As measured, TiAl2 (Cmmm) at ambient pressure has a volume of 16.09 Å³/atom (diffraction). At the EAM (force field) level, TiAl2 [Cmmm] (at 4.5 GPa) shows an average volume per atom of 16.2 Å³ per atom. According to PBEsol, Ga2In5As2Sb5 [R3m, rhombohedral] (under 1 GPa pressure) has an average volume per atom of 30.5 Å³ per atom. At the PBEsol level, the Ta-Cr compound Ta3Cr5 [Cmmm, orthorhombic] (uniaxially strained by +1.5% along [010]) shows an average volume per atom of 13.7 Å³ per atom. At the rSCAN level, the Ta-Cr-Ru compound Ta2CrRu [Fm-3m, cubic] shows an average volume per atom of 15.2 Å³ per atom.